Simulation summary

r²SCAN shifted to the HSE06 gap + spin-orbit coupling run on BiMgRb (P4/nmm, tetragonal) finished: RI at 589 nm (polarization ⊥ c) = 3.52, refractive index for 589 nm light polarised parallel to the c-axis = 3.38
RPBE run on CoTi4S8 (C2/m), (20-1) surface finished: hydrogen adsorption energy calculated with the RPBE functional = 0.45 eV, chlorine adsorption energy calculated with the RPBE functional = -0.87 eV, difference in energy of adsorption (H minus Cl) at the GGA-RPBE level = 1.31 eV
r²SCAN+rVV10 run on I-42d ZnSnP2(100) on P4mm PbTiO3(100) finished: W_sep = 0.420 J m⁻², smallest cross-interface atomic separation = 2.71 angstrom, interface dipole barrier = -0.634 eV
HSE06 run on BiHgLi (F-43m, cubic) finished: theoretical Eg^SOC = 0.00 eV
rVV10 run on α-SnSe (Pnma), +6.75% shear strain between [010] and [100] finished: strain energy Es = 3.330 meV atom⁻¹, stress in shear = 0.558 GPa
HSE06 run on Pt2Te (P6_3/mmc, hexagonal) finished: theoretical Eg^SOC = 0.00 eV
r2SCAN run on SnGa3Os8W4 (I4/mmm, tetragonal) finished: density of electronic states g(E) within roughly 0.4 eV on either side of the Fermi level = 0.676 states/eV per atom
r2SCAN run on Ba6Ru2ON6 (R-3) finished: Ba 5d partial density of states at the Fermi level per eV per Ba atom = 0.12, Ru 4d partial density of states at the Fermi level per eV per Ru atom = 0.94, O 2p partial density of states at the Fermi level per eV per O atom = 0.028, N 2p partial density of states at the Fermi level per eV per N atom = 0.33
r²SCAN+U shifted to the HSE06 gap run on Ti2Cr2LaCa3O12 (P1, triclinic) finished: theoretical onset energy in excess of the band gap Eg = 0.02 eV, direct absorption onset at α = 10 μm⁻¹ = 1.49 eV, ideal solar conversion efficiency of a 0.5 micron thick PV cell without phonon-assisted absorption = 24.4 %
r2SCAN run on Ga4MgY (P-6m2, hexagonal) finished: 4d-projected electron count per Y site in the occupied bands = 2.3, yttrium 4d band centre (filled states only, Fermi level at zero) = -2.79 eV, 4s-projected electron count per Ga site in the occupied bands = 1.1, gallium 4s band centre (filled states only, Fermi level at zero) = -6.99 eV, 4p-projected electron count per Ga site in the occupied bands = 2.3, gallium 4p band centre (filled states only, Fermi level at zero) = -3.69 eV
r2SCAN run on Ga4In5 (C2/m, monoclinic) finished: imaginary part of the interband dielectric function at 3 eV = 6.9, imaginary part of the interband dielectric function at 5 eV = 1.6
B3LYP run on ErRbS2 (R-3m, rhombohedral) finished: total magnetic moment per atom = 0.75 Bohr magnetons per atom
HSE06 run on DyLi3Sb2 (P-3m1, trigonal) finished: a-axis electrical conductivity per relaxation time σ/τ of the undoped material at 300 K = 0.14 ×10¹⁸ per Ω m s, a-axis electrical conductivity per relaxation time σ/τ of the undoped material at 600 K = 1.2 ×10¹⁸ per Ω m s, a-axis electrical conductivity per relaxation time σ/τ of the undoped material at 900 K = 3.3 ×10¹⁸ per Ω m s, intrinsic σ/τ along c at 300 K = 0.34 ×10¹⁸ per Ω m s, intrinsic σ/τ along c at 600 K = 2.7 ×10¹⁸ per Ω m s, intrinsic σ/τ along c at 900 K = 6.5 ×10¹⁸ per Ω m s
HSE06 run on Bi2In2NaFr (P-3m1, trigonal) finished: theoretical Eg^SOC = 0.00 eV
r2SCAN run on Nb5Si2Sb (I4/mcm, tetragonal) finished: ħω_p = 4.06 eV, rms band velocity at the Fermi level = 4.77 ×10⁵ m/s, ρλ = 14.9 ×10⁻¹⁶ Ω m², smallest intraband plasma frequency = 3.93 eV, highest plasma frequency ωp in any direction = 4.33 eV, product of resistivity and electron mean free path along the most favourable axis = 13.5 ×10⁻¹⁶ Ω m²
GW (G₀W₀@r²SCAN) run on C8H8OS2 (P-1, triclinic), +1.5% biaxial strain parallel to (001) finished: theoretical minimum direct energy gap = 4.125 eV
r²SCAN + spin-orbit coupling run on C14H6AgN7O3 (Cm), holes finished: (S²σ/τ)_max at T = 300 K = 12 ×10¹⁰ W/(m K² s), (S²σ/τ)_max at T = 600 K = 15 ×10¹⁰ W/(m K² s), (S²σ/τ)_max at T = 900 K = 15 ×10¹⁰ W/(m K² s)
r2SCAN run on Mg3YN3 (P6_3/mmc, hexagonal) finished: ρ_calc = 3.68 g/cm³, cohesive energy = 4.54 eV atom⁻¹
r²SCAN+U run on NpRb2Cl6 (Fm-3m, cubic) finished: onset of opposite-spin states below the top of the valence band = 0.68 eV, onset of opposite-spin states above the bottom of the conduction band = 0.67 eV
r²SCAN with HSE06's shift run on melt-quenched amorphous indium tin oxide (Sn/(In+Sn) = 0.24) (remark: a learned potential made the glass) finished: refractive index at 633 nm = 2.139
HSEsol run on antifluorite Na2Se finished: average volume per atom = 25.6 Å³ per atom; vs lab value: volume 26.31 Å³/atom (diffraction)
r2SCAN run on Zn7Ru9Sb8 (Fm-3m, cubic) finished: bulk modulus B = 149 GPa
HISS run on Ag2RbFrTe2 (P-3m1, trigonal) finished: softest optical mode frequency at q = 0 (negative if unstable) = 34.07 cm^-1
r²SCAN+U+rVV10 run on MnCoKCl5 (C2/c, monoclinic) finished: absolute value of the nuclear quadrupole coupling constant of cobalt = 19.6 MHz, highest-frequency Co NQR line = 3.87 MHz, principal EFG component Vzz at the Mn site = -4.29 ×10²¹ V/m², Mn quadrupolar asymmetry parameter ηQ = 0.42, absolute value of the nuclear quadrupole coupling constant of manganese = 34.2 MHz, highest-frequency Mn NQR line = 9.95 MHz